Computed values

compound & space group & case & functional & remark & result & measured \\
\hline
Ca4PbTe5 & I4/mmm & +3.6% shear strain between [100] and [001] & r²SCAN & without LO-TO splitting & top optical phonon 187 cm⁻¹ & - \\
Y6O5F8 & P2_1/c & - & r²SCAN & - & electron mass (along a) 1.9 m_e; electron mass (along b) 2.0 m_e; electron mass (along c) 5.3 m_e & - \\
CdI2-type hafnium disulfide & - & substitutional Nb on the Hf site, in the growth that favours it most & r²SCAN+rVV10 with HSE06 band edges & - & formation energy with Fermi level at valence band top (charge +1) -0.19 eV; formation energy with Fermi level at valence band top (charge 0) 0.78 eV; formation energy with Fermi level at valence band top (charge -1) 2.23 eV & - \\
BaGa2Sb2 & Pnma & - & r²SCAN+rVV10 & - & elastic constant (C44) 50.7 GPa; elastic constant (C55) 24.9 GPa; elastic constant (C66) 25.4 GPa & - \\
Hf2TiInC & P2/m & substitutional Na on the Hf site, 1 in 12 & HSE & - & substitution energy 1.81 eV & - \\
Ti5WV4 & P4/mmm & at 4 GPa & r²SCAN & - & volume 14.9 Å³ per atom & - \\
NiCo2Pt & P4/mmm & - & optB88-vdW & - & density of states within about 0.2 eV of the Fermi level 1.085 states/eV per atom; mean Fermi velocity 3.398 10⁵ m/s; spin polarisation near the Fermi level -63.82 %; largest spin moment on one atom 1.772 μB & - \\
Pd6Ga2Sb & P-62m & - & r²SCAN & - & states at the Fermi level per eV per atom of its element (Pd 4d) 0.22; states at the Fermi level per eV per atom of its element (Ga 4s) 0.096; states at the Fermi level per eV per atom of its element (Ga 4p) 0.32; states at the Fermi level per eV per atom of its element (Sb 5s) 0.078; states at the Fermi level per eV per atom of its element (Sb 5p) 0.50 & - \\
manganese metasilicate (MnSiO3) & I4_1/a & - & r²SCAN+U & - & hole mass (in the ab plane) 38 m_e; hole mass (along c) 47 m_e & - \\
LaYMn2Os2P4 & C222 & - & r²SCAN & without LO-TO splitting & top optical phonon 468 cm⁻¹ & - \\
V3TeI4Cl3 & Cm & - & r²SCAN+U+rVV10 & - & net moment 0.55 μB per atom & - \\
phi-AgIn2 & I4/mcm & - & r²SCAN & - & volume 22.4 Å³ per atom & volume = 22.17 Å³/atom (diffraction) \\
LiScPtIn & F-43m & - & r²SCAN & - & mean Bader charge (Li) 0.84 e; mean Bader charge (Sc) 1.57 e; mean Bader charge (Pt) -2.22 e; mean Bader charge (In) -0.19 e & - \\
La4PS3 & Pm-3m & - & r²SCAN+rVV10 & - & states at the Fermi level 0.45 per eV per atom & - \\
La2Mg6Sn3 & P-62m & - & r²SCAN & - & bulk modulus 49 GPa & - \\
Zn5Te4S & Imm2 & at 300 K & r²SCAN+rVV10 & - & median free path (heat carriers) 190 nm; median speed (heat carriers) 1.9 km/s; median lifetime (heat carriers) 89 ps & - \\